r²SCAN gives Hg$_{2}$Sc$_{6}$B (P$\bar{3}$m1) a largest atomic moment of 0.06 μB, a magnetisation of 0.04 T, a size of the spin polarisation at Fermi level of 23 % and a lead of parallel spins over the best other order of 2 meV per magnetic atom.
r²SCAN predicts that MoLiF$_{6}$ (Fm$\bar{3}$m) has a largest atomic moment of 0.52 μB, a magnetisation of 0.10 T and a lead of parallel spins over the best other order of 1 meV per magnetic atom.
r²SCAN+U predicts that Fe$_{2}$YNaO$_{6}$ (Pmn2$_{1}$) has a largest atomic moment of 3.67 μB, a magnetisation of 0.89 T, a size of the spin polarisation at Fermi level of 100 % and a lead of parallel spins over the best other order of 4 meV per magnetic atom.
r²SCAN predicts that CdFeInS4 (P3m1) has a largest atomic moment of 3.43 μB, a magnetisation of 0.00 T and a lead of parallel spins over the best other order of -346 meV per magnetic atom.
r²SCAN+U gives Cr2TiNbO8 (Imm2) (remark: the magnetic order is undecided) a largest atomic moment of 2.27 μB, a magnetisation of 0.47 T and a lead of parallel spins over the best other order of 3 meV per magnetic atom.
In the lab, FeVO4 (P-1) shows an ordered moment of 4.51 μB (for Fe, the largest of three sites, along the ellipse's major axis, at 2 K, by neutron diffraction). HSE gives FeVO4 (Cc) a largest atomic moment of 3.94 μB, a magnetisation of 0.00 T and a lead of parallel spins over the best other order of -109 meV per magnetic atom.
r²SCAN gives NiPdO2 (R-3m) a largest atomic moment of 1.46 μB and a magnetisation of 0.00 T.
r²SCAN predicts that MoNaOF$_{2}$ (Imma) has a largest atomic moment of 1.47 μB, a magnetisation of 0.00 T and a lead of parallel spins over the best other order of -205 meV per magnetic atom.
r²SCAN gives ZnFeMn$_{2}$ (I$\bar{4}$m2) a largest atomic moment of 3.73 μB, a magnetisation of 0.42 T, a size of the spin polarisation at Fermi level of 64 % and a lead of parallel spins over the best other order of -67 meV per magnetic atom.
r²SCAN gives Co$_{5}$LaP$_{3}$ (Cmcm) a largest atomic moment of 0.92 μB, a magnetisation of 0.32 T, a size of the spin polarisation at Fermi level of 32 % and a lead of parallel spins over the best other order of 6 meV per magnetic atom.
r²SCAN+U predicts that MnSe$_{2}$O$_{5}$ (C2/c) has a largest atomic moment of 4.26 μB, a magnetisation of 0.00 T and a lead of parallel spins over the best other order of -3 meV per magnetic atom.
r²SCAN predicts that MnLiGe (P6$_{3}$/mmc) has a largest atomic moment of 3.87 μB, a magnetisation of 0.99 T, a size of the spin polarisation at Fermi level of 24 % and a lead of parallel spins over the best other order of 62 meV per magnetic atom.
r²SCAN predicts that Sn$_{3}$FeZr$_{2}$Hf$_{3}$ (P6$_{3}$/mcm) has a largest atomic moment of 2.22 μB, a magnetisation of 0.07 T, a size of the spin polarisation at Fermi level of 8 % and a lead of parallel spins over the best other order of 15 meV per magnetic atom.
Experiment gives FeO2H (goethite, Pnma) an ordered moment of 3.8 μB (for Fe). Experiment gives FeO2H (α, goethite, Pnma) a saturation magnetisation of 0.0025 T (298 K, approximate, weak ferromagnetism of antiferromagnet). GGA-PBE gives beta-FeO$_{2}$H (I4/m) a largest atomic moment of 3.33 μB, a magnetisation of 0.00 T and a lead of parallel spins over the best other order of -500 meV per magnetic atom.
PBE+U gives TcCrLa$_{2}$O$_{8}$ (P$\bar{1}$) a largest atomic moment of 2.31 μB, a magnetisation of 0.00 T and a lead of parallel spins over the best other order of -27 meV per magnetic atom.
r²SCAN predicts that Al$_{3}$Ni$_{2}$Ce$_{3}$B (P$\bar{6}$2m) has a largest atomic moment of 0.68 μB, a magnetisation of 0.17 T, a size of the spin polarisation at Fermi level of 52 % and a lead of parallel spins over the best other order of 5 meV per magnetic atom.
r²SCAN+U gives TiScMnO$_{4}$ (C2/c) a largest atomic moment of 4.07 μB, a magnetisation of 0.00 T and a lead of parallel spins over the best other order of -17.9 meV per magnetic atom.
r²SCAN+U gives LiFe3O5 (P21) a largest atomic moment of 3.66 μB, a magnetisation of 0.00 T and a lead of parallel spins over the best other order of -279 meV per magnetic atom.
When Fe3Ga (Fm-3m) is measured, the ordered moment is 1.5 μB (for Fe, 298 K, site A). GGA-PBE predicts that D03 Fe3Ga (Fm-3m) has a largest atomic moment of 2.43 μB, a magnetisation of 1.51 T, a size of the spin polarisation at Fermi level of 35 % and a lead of parallel spins over the best other order of 63 meV per magnetic atom.
r²SCAN+rVV10 gives NbF$_{4}$ (I4/mmm) a largest atomic moment of 0.41 μB, a magnetisation of 0.00 T and a lead of parallel spins over the best other order of -96 meV per magnetic atom.
In the lab, CrVO4 (CrVO4 type, Cmcm) shows an ordered moment of 2.1 μB (for Cr, neutron diffraction). r²SCAN+U gives CrVO4 (Cc) a largest atomic moment of 2.34 μB, a magnetisation of 0.58 T and a lead of parallel spins over the best other order of 8 meV per magnetic atom.
r²SCAN predicts that ReVSc (Imma) has a largest atomic moment of 0.93 μB, a magnetisation of 0.00 T, a size of the spin polarisation at Fermi level of 0.0 % and a lead of parallel spins over the best other order of -3 meV per magnetic atom.
r²SCAN predicts that MnTl$_{2}$S$_{6}$ (R$\bar{3}$) has a largest atomic moment of 2.86 μB, a magnetisation of 0.00 T and a lead of parallel spins over the best other order of -70.9 meV per magnetic atom.
GGA-PBE predicts that Fe$_{6}$Ge$_{2}$P (P$\bar{6}$2m) has a largest atomic moment of 2.28 μB, a magnetisation of 1.24 T, a size of the spin polarisation at Fermi level of 81 % and a lead of parallel spins over the best other order of 87 meV per magnetic atom.
r²SCAN predicts that Li2Co3O6 (C2/m) (remark: the magnetic order is undecided) has a largest atomic moment of 0.25 μB, a magnetisation of 0.00 T, a size of the spin polarisation at Fermi level of 0.0 % and a lead of parallel spins over the best other order of -1 meV per magnetic atom.
r²SCAN gives layered TiLiO$_{2}$ (remark: the magnetic order is undecided) a largest atomic moment of 0.65 μB, a magnetisation of 0.00 T, a size of the spin polarisation at Fermi level of 0.0 % and a lead of parallel spins over the best other order of -3.5 meV per magnetic atom.
GGA-PBE gives Mn$_{2}$SbN$_{3}$ (Amm2) a largest atomic moment of 3.08 μB, a magnetisation of 0.35 T, a size of the spin polarisation at Fermi level of 0.0 % and a lead of parallel spins over the best other order of 19 meV per magnetic atom.
r²SCAN predicts that Fe4N3 (R-3m) has a largest atomic moment of 2.97 μB, a magnetisation of 0.00 T, a size of the spin polarisation at Fermi level of 0.0 % and a lead of parallel spins over the best other order of -314 meV per magnetic atom.
r²SCAN+U gives MnCuNaO$_{4}$ (P2$_{1}$/m) (remark: the magnetic order is undecided) a largest atomic moment of 2.64 μB, a magnetisation of 0.15 T and a lead of parallel spins over the best other order of -31 meV per magnetic atom.
r²SCAN predicts that AlCuKF$_{6}$ (P$\bar{4}$2$_{1}$m) has a largest atomic moment of 0.71 μB, a magnetisation of 0.00 T and a lead of parallel spins over the best other order of -115 meV per magnetic atom.
r²SCAN predicts that FePtO4 (P21/m) has a largest atomic moment of 1.64 μB, a magnetisation of 0.00 T and a lead of parallel spins over the best other order of -42.5 meV per magnetic atom.
GGA-PBE gives TiKO$_{2}$ (R$\bar{3}$m) a largest atomic moment of 0.65 μB, a magnetisation of 0.00 T, a size of the spin polarisation at Fermi level of 0.0 % and a lead of parallel spins over the best other order of -4 meV per magnetic atom.